hexagonal Ni3CuIn2 [P-6m2] by DFT-PBEsol => V/N 15 Å³ per atom
hexagonal rhenium trioxide [P6322] by DFT-r2SCAN => V/N 11 Å³ per atom; vs expt.: ReO3 (Pm-3m): volume = 13.02 Å³/atom (diffraction)